Calculated properties

r²SCAN gives ferroelectric LiO3Ta a Raman shift of the strongest line of 597 cm-1, a % of total integrated Raman intensity in the dominant peak of 22, a scattering efficiency of the strongest Raman line of 490 ×10⁻⁹ per cm per sr, a sum of the scattering efficiencies of all Raman lines of 2200 ×10⁻⁹ per cm per sr and an average electronic permittivity εel of 4.63. Experiment gives LiO3Ta (R3c) an electronic permittivity of 4.527 (single crystal, along c, 300 K, polarized infrared reflectivity).
r²SCAN gives cotunnite-type BaF2 an average volume per atom of 17.9 Å³/atom. In the lab, BaF2 (Fm-3m) shows a volume of 19.86 Å³/atom (diffraction).
r²SCAN gives MgO9Sr3V2 (P-3m1, no. 164) an E_hull of 92 meV/atom, a cohesive energy of the solid of 5.81 eV per atom and a ρ_calc of 5.09 g/cm^3.
HSE predicts that a random substitutional alloy of InxAl1−xAs (x = 0.622) (F-43m, no. 216) has a computed band gap in the presence of spin-orbit coupling of 1.17 eV and a computed band gap bowing parameter of 0.43 eV.
r²SCAN gives Mg2PtZr (F-43m, no. 216) a computed minimum direct band gap of 0.24 eV and a computed band gap in the presence of spin-orbit coupling of 0.13 eV.
GGA-PBEsol gives Y10In3Bi3 (P-62m) a modulus of rigidity (G) of 41 GPa and a Young's modulus E of 100 GPa.
r²SCAN with HSE06 band edges predicts that the interface between LaRh3 and GaN(10-10) (remark: this method failed its lab check) has a barrier height ΦBn of 1.34 eV and a barrier height ΦBp of 1.81 eV.
r²SCAN+rVV10 gives Br4Fr2Tl (I4/mmm, no. 139) an interband part of Im ε(ω) at a photon energy of 0.5 eV of 0.00, an interband part of Im ε(ω) at a photon energy of 0.75 eV of 0.00, an interband part of Im ε(ω) at a photon energy of 1 eV of 0.00, an interband part of Im ε(ω) at a photon energy of 1.25 eV of 0.00, an interband part of Im ε(ω) at a photon energy of 1.5 eV of 0.00 and an interband part of Im ε(ω) at a photon energy of 2 eV of 0.97.
HSE predicts that Mn2O8Sr3Yb (Amm2, no. 38) has a highest Mn on-site moment magnitude within atom-centered spheres of 3.05 Bohr magnetons and a highest Yb on-site moment magnitude within atom-centered spheres of 0.98 Bohr magnetons.
r²SCAN+SOC predicts that V5CrAl2 (I4/mmm) has a MAE per unit volume of -0.26 MJ/m³ and a magnetocrystalline anisotropy energy of -0.044 meV per magnetic atom.
r²SCAN+rVV10 gives AuBi6Pd3Sb2 (R-3, no. 148) a shortest Pd–Bi bond length of 2.76 angstrom, a shortest Pd–Sb bond length of 2.76 angstrom and a shortest Au–Bi bond length of 2.84 angstrom.
r²SCAN gives As2Ca2Zn (Cmc21, no. 36) a vibrational free energy F_vib at T = 50 K of 28 meV/atom, a vibrational free energy F_vib at T = 100 K of 24 meV/atom, a vibrational free energy F_vib at T = 200 K of 4 meV/atom, a vibrational free energy F_vib at T = 298 K of -26 meV/atom, a vibrational free energy F_vib at T = 600 K of -165 meV/atom and a vibrational free energy F_vib at T = 1000 K of -408 meV/atom.
r²SCAN+rVV10 gives AsCa2Ge4P3 (Pm, no. 6) a lowest Γ-point phonon frequency excluding acoustic modes (imaginary reported as negative) of 76.65 cm-1.
SevenNet-l3i5 (machine-learned potential) predicts that Ta2GaC MAX phase (P63/mmc) (-1.2% biaxial strain in the (0001) plane) has a strain energy of 2.965 meV/atom and an average of the two in-plane principal stresses (tension taken as positive) of -2.775 GPa.
r²SCAN+rVV10 shifted to the HSE06 gap gives C15H13Br4NO4 (P-1, no. 2) a RI (long-wavelength limit) of 1.85, an electronic contribution to the dielectric constant of 3.41, a n(589 nm) of 1.92, a birefringence Δn at long wavelengths of 0.370, a refractive-index anisotropy at 589 nm of 0.469 and a V-number of 13.
HSE gives CoV2 (I4/mcm, no. 140) a formation energy of 0.13 eV per atom.
r²SCAN predicts that Cr4GeSe8 (F-43m) has a formation energy of -0.70 eV per atom.
r²SCAN predicts that ErGeNi (Pnma, no. 62) has an ε1 at 633 nm of 2.6 and an Im(ε) at 633 nm of 16.
r²SCAN gives Fe5Ni (Cmmm, no. 65) a mean E_vac for a set of vacancies of 1.61 eV.
PET-OMAD-S (machine-learned potential) predicts that RhSi2 (Fm-3m, no. 225) has a G_VRH of 35.54 GPa, a polycrystalline Young's modulus (Hill) of 99.49 GPa, a single-crystal elastic constant C11 of 192.0 GPa, a single-crystal elastic constant C12 of 151.8 GPa, a single-crystal elastic constant C44 of 52.06 GPa and a maximum zone-centre phonon frequency ω_max of the modelled cell of 363.6 cm-1.
r²SCAN+rVV10 gives La4NSe2Te (Cmcm, no. 63) a Bader partial charge averaged over La sites of 1.55 e, a Bader partial charge averaged over N sites of -1.70 e, a Bader partial charge averaged over Te sites of -1.48 e and a Bader partial charge averaged over Se sites of -1.52 e.
r²SCAN+rVV10 predicts that Pd6Ge2Bi (Pnma) has a ρ_calc of 11.42 g/cm^3, a formation energy with respect to competing phases of 56 meV/atom, a cohesive energy of the solid of 4.54 eV per atom and a N(EF) of 0.27 per eV per atom.
r²SCAN+rVV10 shifted to the HSE06 gap predicts that AgKS3U (Cmcm, no. 63) has a RI (long-wavelength limit) of 2.32, an electronic contribution to the dielectric constant of 5.39, a n(589 nm) of 2.51, a birefringence Δn at long wavelengths of 0.294, a refractive-index anisotropy at 589 nm of 0.465 and an absorption threshold for vertical transitions at α = 1 μm⁻¹ of 2.45 eV.
r²SCAN predicts that InNi2Y2 (Cmmm, no. 65) has a N(EF) of 0.53 per eV per atom.
HSE gives CuGa2AsSe2 (I-4m2) (temperature: 300) a κL along c at 300 K (HSE06, phonon BTE) of 6.21 W/(m K).
HSE06+SOC predicts that hole transport in Ba2Cu2HfSe5 (C2/m, no. 12) has a (S²σ/τ)_max at T = 300 K of 5.8 ×10¹⁰ W/(m K² s), a (S²σ/τ)_max at T = 600 K of 18 ×10¹⁰ W/(m K² s) and a (S²σ/τ)_max at T = 900 K of 31 ×10¹⁰ W/(m K² s).
r²SCAN gives Au3Mg2Sr (Cmcm, no. 63) a per-atom electron population of the occupied Au(5d) states of 9.8 and an EF-referenced center of mass of the occupied Au 5d partial DOS of -4.73 eV.
r²SCAN+rVV10 gives AgBaBi2 (P4/nmm, no. 129) an ε1 at 633 nm of 0.40 and an Im(ε) at 633 nm of 3.2.
SevenNet-0+D3(BJ) (machine-learned potential) gives AgBiSe3Sr (P21/m, no. 11) an average volume per atom of 26.5 Å³/atom.
r²SCAN shifted to the HSE06 gap predicts that BaZr(AsO4)2 (P-3) has an absorption threshold for vertical transitions at α = 1 μm⁻¹ of 6.20 eV, a computed onset energy in excess of the band gap Eg of 0.13 eV, an absorption threshold for vertical transitions at α = 10 μm⁻¹ of 6.58 eV, an optical absorption coefficient for vertical transitions at a wavelength of 589 nm of 0.00 per μm and a theoretical maximum power conversion efficiency of a 0.5 μm thick solar cell from direct absorption of 0.0 %.
r²SCAN+SOC predicts that electrons in MgHfO3 (R3c) has a (S²σ/τ)_max at T = 300 K of 33 ×10¹⁰ W/(m K² s), a (S²σ/τ)_max at T = 600 K of 48 ×10¹⁰ W/(m K² s) and a (S²σ/τ)_max at T = 900 K of 54 ×10¹⁰ W/(m K² s).
HSE06+SOC predicts that an AlAs/AlAs1−xPx (x = 0.125) heterostructure (substrate: GaAs(001)) has a CBM of the second layer relative to the first layer of -0.051 eV, a VBM of the first layer relative to the second layer of 0.053 eV, a computed band gap of the first layer of 1.971 eV and a computed band gap of the second layer of 1.974 eV.